Simulation summary

HSE06 gives Ca2InO3F (space group P4/nmm) a calculated least direct gap of 4.67 eV and a calculated band gap with spin-orbit coupling of 3.64 eV.
PBE0 gives Cs3RbPb5Po(CO3)4F4 (space group R3m) a calculated least direct gap of 3.14 eV and a density of 5.56 g/cm³.
HSE06 predicts that Ru4Ga2Al2Si3 (space group Pcca) has a calculated least direct gap of 0.79 eV.
HSE06 gives GdRhBr6 (space group C2) a calculated least direct gap of 2.96 eV.
r2SCAN predicts that UO3 (space group Pnma) has a calculated least direct gap of 2.08 eV. Measurements on UO3 (P21) find a band gap of 2.17 eV (experimental value quoted from Idriss).
an optimally tuned hybrid with spin-orbit coupling gives orthorhombic perovskite LaGaO3 (on the r2SCAN structure) a calculated least direct gap of 6.05 eV. When it is measured, the band gap is 4.4 eV.
r2SCAN gives K2TlYF6 (space group R3) a calculated least direct gap of 5.49 eV and a calculated band gap with spin-orbit coupling of 5.20 eV.
r2SCAN+rVV10 gives TlSrHoCl6 (space group P-31c) (remark: 4f levels left out) a calculated least direct gap of 4.79 eV, a calculated band gap with spin-orbit coupling of 4.47 eV and a calculated least direct gap with spin-orbit coupling of 4.47 eV.
HSE06 predicts that CO2 (space group P212121) has a calculated least direct gap of 6.53 eV.
HSE06 gives manganostibite (Mn7SbO8(AsO4)) a calculated least direct gap of 2.09 eV and a calculated band gap with spin-orbit coupling of 2.08 eV.
HSE06 predicts that BaTm2S4 (space group Pnma) (remark: 4f levels left out) has a calculated least direct gap of 2.59 eV.
HSE06 predicts that CuMg3Cl8 (space group C2/m) has a calculated least direct gap of 2.78 eV.
HSE06 predicts that RuB4 (space group P42/nmc) has a calculated least direct gap of 2.54 eV, a calculated band gap with spin-orbit coupling of 2.38 eV, a density of 6.25 g/cm³ and an energy above competing phases of 143 meV/atom.
LDA predicts that B3 BeTe has a calculated least direct gap of 3.59 eV. In experiments on it, the smallest direct gap is 4.2 eV.
HSE06 gives cubic K2TeCl6 a calculated least direct gap of 3.42 eV.
HSE06 gives InGaS2 (space group R3m) a calculated least direct gap of 2.39 eV, a calculated band gap with spin-orbit coupling of 2.37 eV, a density of 3.83 g/cm³ and an energy above competing phases of 36 meV/atom.
HSE06 gives B2SF4 (space group C2) a calculated least direct gap of 6.69 eV.
r2SCAN+rVV10 predicts that ordered NaI0.5Cl0.5 (space group R-3m) has a calculated least direct gap of 3.82 eV and a calculated band gap with spin-orbit coupling of 3.47 eV.
HSE06 predicts that ZnMn2(PO4)2·H2O (space group P21/c) has a calculated least direct gap of 4.79 eV.
HSE06 predicts that Ca8N4Se (space group F-43m) has a calculated least direct gap of 1.29 eV and a calculated band gap with spin-orbit coupling of 1.29 eV.
HSE06 gives C10H28ClN5O11S (space group C2) a calculated least direct gap of 5.53 eV and a calculated band gap with spin-orbit coupling of 5.53 eV.
HSE06 predicts that C7H9NO4S (space group P-1) has a calculated least direct gap of 4.74 eV and a calculated band gap with spin-orbit coupling of 4.68 eV.
r2SCAN predicts that KNaPtH6 (space group P312) has a calculated least direct gap of 4.67 eV and a calculated band gap with spin-orbit coupling of 4.12 eV.
HSE06 predicts that Si(SeO3)2 (space group P63mc) has a calculated least direct gap of 5.65 eV.
HSE06 gives (N2H6)(H2PO4)2 (space group P21/c) a calculated least direct gap of 7.86 eV and a calculated band gap with spin-orbit coupling of 7.83 eV.
HSE06 gives Rb2ReBr4F2 (space group C2/m) a calculated least direct gap of 2.80 eV.
HSE06 gives ordered Na2AgSb0.5P0.5 (space group Amm2) a calculated least direct gap of 1.18 eV, a calculated band gap with spin-orbit coupling of 1.12 eV and a calculated least direct gap with spin-orbit coupling of 1.15 eV.
HSE06 predicts that CsK2AgBr4 (space group Cmcm) has a calculated least direct gap of 4.32 eV and a calculated band gap with spin-orbit coupling of 4.25 eV.
HSE06 gives K6MgH8 (space group Fm-3m) a calculated least direct gap of 3.70 eV and a calculated band gap with spin-orbit coupling of 3.35 eV.
HSE06 predicts that K2SeBr6 (space group Fm-3m) has a calculated least direct gap of 2.64 eV and a calculated band gap with spin-orbit coupling of 2.17 eV.
HSE06 gives AlF3 (space group I4132) a calculated least direct gap of 10.41 eV. In the lab, AlF3 (R-3c) shows a band gap of 11.0 eV (approximate value).
r2SCAN predicts that K2Li(SCN)3 (space group Pna21) has a calculated least direct gap of 4.92 eV.